{"formula": "YMgZn3", "sg": "Cmcm", "xc": "r²SCAN", "interband part of Im ε(ω) at a photon energy of 3 eV": 13, "interband part of Im ε(ω) at a photon energy of 5 eV": 5.2}
{"formula": "strontium antimonide SrSb3", "sg": "#12", "xc": "r2SCAN+rVV10", "computed band-gap energy (incl. SOC) [eV]": 0.00}
{"formula": "β-NiLaSb3", "xc": "r²SCAN", "ΔH_f [eV per atom]": -0.72}
{"formula": "TaNa2CsSe3O", "sg": "#8", "xc": "GGA-PBEsol", "computed minimum direct band gap [eV]": 2.513}
{"formula": "magnesium cadmium zinc telluride MgCdZn2Te4", "sg": "#160", "xc": "r²SCAN", "lowest ω_opt(Γ) (< 0 if imaginary) [1/cm]": 27.61, "average ε_∞": 6.997, "n_∞ (orientational average)": 2.645}
{"formula": "amorphous Si2N2O", "case": "interstitial Cl, mean over sites", "xc": "HSE", "remark": "this method failed its lab check in oxides; a learned potential made the glass", "effective electron–electron correlation energy U (charge state 0) [eV]": -0.21}
{"formula": "orthorhombic NiSi", "sg": "#62", "xc": "r²SCAN", "unscreened Drude plasma frequency ħω_p [eV]": 5.41, "smallest eigenvalue of the unscreened plasma frequency tensor [eV]": 4.96, "lowest-energy plasmon [eV]": 20.93, "solar absorptance α_s (opaque) [%]": 47, "luminous transmittance of a 10 nm thick film [%]": 22, "hyperbolic bandwidth [eV]": 0.00, "experiment": "plasma energy 3.8 eV (Drude fit to optical constants)"}
{"formula": "Ti5VIr2", "sg": "P-4m2", "xc": "r²SCAN", "remark": "metallic, and in good metals electrons carry most of the heat", "ratio of bulk to shear moduli (K/G)": 3.56, "longitudinal acoustic velocity [km/s]": 5.24, "transverse wave speed c_T [km/s]": 2.37, "mean sound velocity v_m [km/s]": 2.67, "Debye temperature [K]": 321, "lower limit of lattice thermal conductivity [W m⁻¹ K⁻¹]": 0.90}
{"formula": "La2GaAl2Ge", "sg": "P-6m2", "case": "-0.5% biaxial strain in the (0001) plane", "xc": "HSE", "computed bandgap [eV]": 0.00}
{"formula": "bismuth zinc fluoride Bi2ZnF11", "sg": "#72", "xc": "r²SCAN", "hyperbolic bandwidth [eV]": 0.67, "interband ε_2 averaged over 800–2500 nm": 1.1}
{"formula": "intermetallic YV5Co3", "sg": "#47", "xc": "r²SCAN", "crystal density [g/cc]": 6.77, "formation energy with respect to competing phases [meV/atom]": 45, "atomisation energy per atom [eV per atom]": 4.73, "DOS at the Fermi level [per eV per atom]": 0.56}
{"formula": "barium gold arsenide Ba2AuAs", "sg": "#225", "case": "lattice fixed to that of Ba2AuSb", "xc": "GGA-PBEsol", "remark": "without LO-TO splitting", "highest Γ-point phonon frequency [1/cm]": 84}
{"formula": "Ru2CaSiC", "sg": "#63", "xc": "r2SCAN with the coupling to phonons", "γ (r2SCAN, with SOC correction if any) [mJ/(mol K²)]": 14.39}
{"formula": "intermetallic ZrNbTc", "sg": "#129", "xc": "GGA-PBEsol", "room-temperature resistivity [micro-ohm cm]": 18.8}
{"formula": "Zr2CoRu", "sg": "P4/mmm", "xc": "r²SCAN", "interband part of Im ε(ω) at a photon energy of 3 eV": 19, "interband part of Im ε(ω) at a photon energy of 5 eV": 14}
{"formula": "intermetallic Ni9Cu2Zn", "sg": "#123", "xc": "r²SCAN", "interband part of Im ε(ω) at a photon energy of 0.5 eV": 68, "interband part of Im ε(ω) at a photon energy of 0.75 eV": 63, "interband part of Im ε(ω) at a photon energy of 1 eV": 38, "interband part of Im ε(ω) at a photon energy of 1.25 eV": 28, "interband part of Im ε(ω) at a photon energy of 1.5 eV": 21, "interband part of Im ε(ω) at a photon energy of 2 eV": 16}